Calculated properties

| crystal | symmetry | case | functional | remark | result | experiment |
|---|---|---|---|---|---|---|
| YAg | Pm-3m | - | HSEsol | - | ΔEf -0.3 eV per atom | formation enthalpy -0.278 eV/atom |
| Fm-3m NbN(100) on F-43m CuI(110) | - | - | r²SCAN+rVV10 | this method failed a lab check: work of separation | ideal work of separation (W_sep) 0.612 J/m^2 | - |
| Hf3Ni3As4 | I-43d | at T = 600 K | r²SCAN | - | median free path of the heat carriers 25 nm; median speed of heat-carrying phonons 2.4 km/s; median relaxation time of heat-carrying phonons 11 ps | - |
| SrCuCrAs2 | I-4m2 | - | r²SCAN | - | DOS within ~0.2 eV of EF 0.379 states/eV per atom; spin polarization near the Fermi level 99.16 %; maximum spin magnetic moment on a single atom 3.189 μ_B | - |
| BaCrTeO6 | C2 | start: r²SCAN | spin-polarised G₀W₀@r²SCAN | - | energy separation from the CBM up to the lowest empty d state in one-shot GW on r2SCAN 0.00 eV | - |
| Cs3Bi2Br9 | P-3m1 | (10-10) surface, ending in half a plane of CsBr over 2 Br, from the bulk band edges | r²SCAN+rVV10 | - | surface electron affinity 3.4 eV | - |
| barium copper sulfide fluoride | P4/nmm | - | r²SCAN | - | bulk modulus divided by modulus of rigidity 2.19; compressional wave velocity 4.42 km/s; shear sound velocity 2.36 km/s; mean sound velocity vm 2.63 km/s; Debye temperature TD 294 K; minimum lattice thermal conductivity 0.71 W/mK | - |
| TlPuWO6 | Imma | - | r²SCAN+U | - | number of electrons in occupied 5f states per Pu atom 4.6; occupied Pu 5f band center relative to the valence band maximum -1.84 eV; number of electrons in occupied 5d states per W atom 2.9; occupied W 5d band center relative to the valence band maximum -4.46 eV; number of electrons in occupied 2p states per O atom 4.7; occupied O 2p band center relative to the valence band maximum -2.52 eV | - |
| KNa2Mg2H7 | I4/mmm | - | r²SCAN+rVV10 | - | ΔEf -0.3 eV per atom | - |
| InAlPSb | P2221 | on the lattice of InAlAsSb | MACE-MPA-0 (machine-learned potential) | - | lowest optical-branch frequency at the BZ center (negative for an imaginary mode) 55.15 cm^-1 | - |
| C6H18Si2Te | C2/c | - | r²SCAN+rVV10 | - | energy above the convex hull 28 meV atom⁻¹; cohesive energy per atom 3.95 eV per atom; density 1.57 g/cm3; E_form (SOC) -0.227 eV per atom | - |
| Ag2NiCrF7 weberite | - | at T = 300 K | r²SCAN+U | - | single-grain lattice thermal conductivity κl (a axis, 100 nm grain) 1.2 W/mK; κL along b in a single 100 nm grain 1.3 W/mK; κL along c in a single 100 nm grain 1.1 W/mK | - |
| In2Se5 | I4/m | - | BLYP+D3 | - | CBM effective mass 0.21 m_0 | - |
| P6/mmm NbAu2(10-10)/Fm-3m CaTe(100) junction | - | - | r²SCAN+rVV10 | this method failed a lab check: work of separation | ideal work of separation (W_sep) 1.87 J/m^2 | - |
| RbGaCr2O8 | C2/m | - | HSE06 | - | calculated minimum vertical gap between the valence and conduction bands 3.92 eV; calculated band gap with SOC 3.76 eV | - |
| Li2Fe(SO4)2 | P21/c | at 300 K | r²SCAN+U | - | single-grain lattice thermal conductivity κl (a axis, 100 nm grain) 2.3 W/mK; κL along b in a single 100 nm grain 1.8 W/mK; κL along c in a single 100 nm grain 2.2 W/mK | - |
| La3Cu3BiSb3 (10-11) | R3c | - | r²SCAN | - | E_surf 1.0 J/m^2 | - |
| YbAm2NbO6 | P21/c | - | r²SCAN | - | mean Bader effective charge QB of Yb 1.88 e; mean Bader effective charge QB of Am 1.75 e; mean Bader effective charge QB of Nb 2.75 e; mean Bader effective charge QB of O -1.35 e | - |
| Ca3Bi2O | Cmcm | - | r²SCAN+rVV10 | - | CIELAB lightness L* 70; a* value -6; CIELAB yellow-blue coordinate b* 19; metric chroma C*ab 20 | - |
| La2NiZn | P21/m | - | r²SCAN | - | 450 nm reflectance 52 %; 550 nm reflectance 56 %; 633 nm reflectance 56 %; 650 nm reflectance 58 % | - |
| amorphous Si90Al10 oxynitride with 90% N | - | - | r²SCAN+rVV10 | a learned potential made the glass; this method failed its lab check; its conductivities tend to be low | AF thermal conductivity at 300 K 1.41 W/mK; α(300 K) 0.679 mm²/s | - |
| C14H15BrO3 | P21 | - | r²SCAN+rVV10 | - | energy above the convex hull 184 meV atom⁻¹; cohesive energy per atom 4.86 eV per atom; density 1.64 g/cm3 | - |
| BaAg2HfF8 | P2/m | - | r²SCAN | - | elastic stiffness C44 9.5 GPa; elastic stiffness C55 12.9 GPa; elastic stiffness C66 12.6 GPa; elastic stiffness C15 -8.4 GPa; elastic stiffness C25 -7.1 GPa; elastic stiffness C35 -13.2 GPa | - |
| Zn2(SeO3)F2 | Pnma | at 300 K | r²SCAN | - | frequency at 50% cumulative lattice thermal conductivity 54 cm^-1; frequency at 90% cumulative lattice thermal conductivity 181 cm^-1 | - |